DFT results

| Compound | Space group | Case | Functional | Volume [Å³/atom] | experiment |
|---|---|---|---|---|---|
| Bi | Im-3m, #229 | - | r²SCAN | 31 | Bi (R-3m): volume = 35.39 Å³/atom (diffraction) |
| fluorite NpO2 | - | - | r²SCAN | 13 | volume = 13.37 Å³/atom (diffraction) |
| Nb3AuGa2 | Cmmm, #65 | - | r²SCAN | 17 | - |
| Ba2Zn4Al2SiGe | Amm2 | -1.5% uniaxial strain along [001] | PET-MAD-S 1.6 (machine-learned potential) | 21 | - |
| NiIrGe2 | P21/m, #11 | - | r²SCAN | 15 | - |
| Li3Pd | Fm-3m, #225 | - | r²SCAN | 14 | volume = 14.80 Å³/atom (diffraction) |
| SrAu6Ga2 | C2/m, #12 | - | r²SCAN | 21 | - |
| PuPd8 | I4/mmm | - | r²SCAN | 16 | - |